{"formula": "Y3Mg3Co4", "sg": "Cmmm", "xc": "r²SCAN", "D_calc [g cm⁻³]": 4.75, "cohesive energy (E_coh) [eV per atom]": 3.73, "density of states at the Fermi level [per eV per atom]": 0.59}
{"formula": "ordered Ta0.5Nb0.5Mo", "sg": "Cmm2, no. 35", "xc": "DFT-LDA", "density of states within about 0.2 eV of the Fermi energy [states/eV per atom]": 0.651, "mean Fermi velocity ⟨vF⟩ [10⁵ m/s]": 6.230}
{"formula": "ordered Ge0.25Si0.75", "sg": "P-4m2, no. 115", "case": "+3.6% biaxial strain in the (110) plane", "xc": "r²SCAN", "energy relative to the unstrained structure [meV/atom]": 27.08, "average in-plane stress (tensile positive) [GPa]": 5.616}
{"formula": "Cu3Au-type ScPt3", "xc": "GGA-PBEsol", "electron mean free path at room temperature [nm]": 9.223}
{"formula": "Rb2LiInI6", "sg": "Fm-3m, no. 225", "xc": "r²SCAN+rVV10", "E_form [eV per atom]": -1.18}
{"formula": "delafossite palladium cobaltate", "xc": "r²SCAN", "r2SCAN electron-phonon resistivity at room temperature in the lowest-resistivity direction [micro-ohm cm]": 3.47, "r2SCAN electrical resistivity anisotropy ratio (max/min)": 274.82, "electron-phonon resistivity at 77 K in the Ziman approximation [micro-ohm cm]": 0.74, "r2SCAN relative temperature coefficient of the electron-phonon resistivity, d(ln ρ)/dT, at room temperature [% per K]": 0.38, "τ_Drude (300 K, r2SCAN) [fs]": 66.1, "ħω_p (r²SCAN) [eV]": 3.77, "measured": "plasma energy = 0.285 eV (single crystal, along c, 295 K, polarized reflectance)"}
{"formula": "Ba3PbO4", "sg": "R3m, no. 160", "xc": "r²SCAN+rVV10", "D_calc [g cm⁻³]": 6.97, "formation energy with respect to competing phases [meV/atom]": -15, "cohesive energy (E_coh) [eV per atom]": 5.14}
{"formula": "Ba2SrSi6", "sg": "P-3m1, no. 164", "xc": "GGA-PBE", "E_form [eV per atom]": -0.36}